Calculated properties

Fe4HgSb12 (Im-3) by r²SCAN => maximum atomic magnetic moment μ_max 1.82 μ_B, magnetic polarization J 0.00 T, unsigned degree of spin polarisation at E_F 0.0 %, FM stabilisation energy against the most favourable competing order -52 meV per magnetic atom
MnLiAs (P4/nmm) by HSE => maximum atomic magnetic moment μ_max 4.30 μ_B, magnetic polarization J 0.00 T, FM stabilisation energy against the most favourable competing order -297 meV per magnetic atom [experiment: ordered moment = 3.72 μB (for Mn, at 1.6 K, by neutron diffraction, on a powder)]
In3Pd2Y12 (I4/mmm) by r²SCAN => maximum atomic magnetic moment μ_max 0.09 μ_B, magnetic polarization J 0.04 T, unsigned degree of spin polarisation at E_F 25 %, FM stabilisation energy against the most favourable competing order 3 meV per magnetic atom
PdMgGd (P-62m) by GGA-PBE => maximum atomic magnetic moment μ_max 7.02 μ_B, magnetic polarization J 0.00 T, unsigned degree of spin polarisation at E_F 0.0 %, FM stabilisation energy against the most favourable competing order -7 meV per magnetic atom
Ti3RhPd2Si3 (Amm2) by r²SCAN => maximum atomic magnetic moment μ_max 0.09 μ_B, magnetic polarization J 0.03 T, unsigned degree of spin polarisation at E_F 12 %, FM stabilisation energy against the most favourable competing order 1 meV per magnetic atom
palladium metaarsenate (P-31m) by r²SCAN => maximum atomic magnetic moment μ_max 1.36 μ_B, magnetic polarization J 0.00 T, FM stabilisation energy against the most favourable competing order -49 meV per magnetic atom [experiment: ordered moment = 1.92 μB (for Pd, at 5 K, by neutron diffraction, on a powder)]
CsMoO8P2 (P2_1/c) by r²SCAN+U (remark: the magnetic order is undecided) => maximum atomic magnetic moment μ_max 0.43 μ_B, magnetic polarization J 0.06 T
Mn5Rb2Te6 (F222) by GGA-PBE => maximum atomic magnetic moment μ_max 4.03 μ_B, magnetic polarization J 0.13 T, FM stabilisation energy against the most favourable competing order -415 meV per magnetic atom
Mn9O8Cl2 (P-4m2) by r²SCAN (remark: the magnetic order is undecided) => maximum atomic magnetic moment μ_max 3.89 μ_B, magnetic polarization J 0.21 T, FM stabilisation energy against the most favourable competing order -254 meV per magnetic atom
YMoF6 (Fm-3m) by r²SCAN => maximum atomic magnetic moment μ_max 1.72 μ_B, magnetic polarization J 0.00 T, FM stabilisation energy against the most favourable competing order -3 meV per magnetic atom
Mn3TiSb4 (P6_3/mmc) by r²SCAN => maximum atomic magnetic moment μ_max 3.81 μ_B, magnetic polarization J 0.76 T, unsigned degree of spin polarisation at E_F 23 %, FM stabilisation energy against the most favourable competing order 48 meV per magnetic atom
Eu2AtF3 (P-3m1) by r²SCAN+rVV10 => maximum atomic magnetic moment μ_max 6.75 μ_B, magnetic polarization J 1.36 T, FM stabilisation energy against the most favourable competing order 1 meV per magnetic atom
Au5Mn2 (C2/m) by r²SCAN => maximum atomic magnetic moment μ_max 4.28 μ_B, magnetic polarization J 0.00 T, unsigned degree of spin polarisation at E_F 0.0 %, FM stabilisation energy against the most favourable competing order -21 meV per magnetic atom
AuPtV6 (Pm-3) by r²SCAN => maximum atomic magnetic moment μ_max 0.88 μ_B, magnetic polarization J 0.00 T, unsigned degree of spin polarisation at E_F 0.0 %, FM stabilisation energy against the most favourable competing order -32 meV per magnetic atom
FeLaN2 (P3_121) by r²SCAN => maximum atomic magnetic moment μ_max 2.92 μ_B, magnetic polarization J 0.00 T, FM stabilisation energy against the most favourable competing order -716 meV per magnetic atom
FeMnCoO4 (P4_122) by r²SCAN+U => maximum atomic magnetic moment μ_max 3.74 μ_B, magnetic polarization J 0.31 T, FM stabilisation energy against the most favourable competing order -157 meV per magnetic atom
CrVO4 (Cmmm) by r²SCAN => maximum atomic magnetic moment μ_max 2.08 μ_B, magnetic polarization J 0.61 T, unsigned degree of spin polarisation at E_F 100 %, FM stabilisation energy against the most favourable competing order 28 meV per magnetic atom [experiment: CrVO4 (Cmcm): ordered moment = 2.1 μB (powder, for Cr, 4.2 K, low-resolution neutron diffraction)]
Li2MnScO4 (P-1) by r²SCAN => maximum atomic magnetic moment μ_max 3.28 μ_B, magnetic polarization J 0.00 T, FM stabilisation energy against the most favourable competing order -11 meV per magnetic atom
NiCs3O4 (I-42m) by r²SCAN+U => maximum atomic magnetic moment μ_max 2.09 μ_B, magnetic polarization J 0.00 T, FM stabilisation energy against the most favourable competing order -2 meV per magnetic atom
double perovskite MoCrSr2O6 (Fm-3m) by HSE => maximum atomic magnetic moment μ_max 2.35 μ_B, magnetic polarization J 0.00 T, FM stabilisation energy against the most favourable competing order -35 meV per magnetic atom
Fe2ZnLiO4 (I-4m2) by r²SCAN => maximum atomic magnetic moment μ_max 3.70 μ_B, magnetic polarization J 0.00 T, FM stabilisation energy against the most favourable competing order -61 meV per magnetic atom
CrFeNaO5 (C2/c) by r²SCAN+U => maximum atomic magnetic moment μ_max 3.71 μ_B, magnetic polarization J 0.00 T, FM stabilisation energy against the most favourable competing order -201 meV per magnetic atom
Ni5Y (P6/mmm) by r²SCAN => maximum atomic magnetic moment μ_max 0.51 μ_B, magnetic polarization J 0.28 T, unsigned degree of spin polarisation at E_F 52 %, FM stabilisation energy against the most favourable competing order 25 meV per magnetic atom
Mn6Ni16Si7 (Fm-3m) by r²SCAN+rVV10 (remark: the magnetic order is undecided) => maximum atomic magnetic moment μ_max 3.81 μ_B, magnetic polarization J 0.90 T, unsigned degree of spin polarisation at E_F 5 %
Pd3FeMn4 (I4/mmm) by r²SCAN => maximum atomic magnetic moment μ_max 4.08 μ_B, magnetic polarization J 0.18 T, unsigned degree of spin polarisation at E_F 74 %, FM stabilisation energy against the most favourable competing order -75 meV per magnetic atom
AlFe6Si (P4/mmm) by GGA-PBE => maximum atomic magnetic moment μ_max 2.52 μ_B, magnetic polarization J 1.40 T, unsigned degree of spin polarisation at E_F 37 %, FM stabilisation energy against the most favourable competing order 36 meV per magnetic atom [experiment: Fe3Al0.5Si0.5 (alloy): saturation moment per atom = 1.38 μB (10 K, spontaneous magnetisation, vibrating sample magnetometer)]
CrCo2LiO4 (P2/m) by r²SCAN+U => maximum atomic magnetic moment μ_max 2.61 μ_B, magnetic polarization J 1.44 T, FM stabilisation energy against the most favourable competing order 15 meV per magnetic atom
NbAuO2Br4 (P4_2/mmc) by r²SCAN+rVV10 => maximum atomic magnetic moment μ_max 0.09 μ_B, magnetic polarization J 0.01 T, unsigned degree of spin polarisation at E_F 11 %, FM stabilisation energy against the most favourable competing order 12.1 meV per magnetic atom
Mn2Li3P2F (Imm2) by r²SCAN => maximum atomic magnetic moment μ_max 3.53 μ_B, magnetic polarization J 0.00 T, FM stabilisation energy against the most favourable competing order -449 meV per magnetic atom
RhCo2Se4 (Imma) by r²SCAN+rVV10 => maximum atomic magnetic moment μ_max 2.03 μ_B, magnetic polarization J 0.00 T, FM stabilisation energy against the most favourable competing order -146 meV per magnetic atom
Fe2MnBa3O9 (P6_3mc) by r²SCAN => maximum atomic magnetic moment μ_max 3.72 μ_B, magnetic polarization J 0.31 T, FM stabilisation energy against the most favourable competing order -27 meV per magnetic atom
CaRh6Be3B (P-6m2) by GGA-PBE => maximum atomic magnetic moment μ_max 0.10 μ_B, magnetic polarization J 0.03 T, unsigned degree of spin polarisation at E_F 12 %, FM stabilisation energy against the most favourable competing order 1 meV per magnetic atom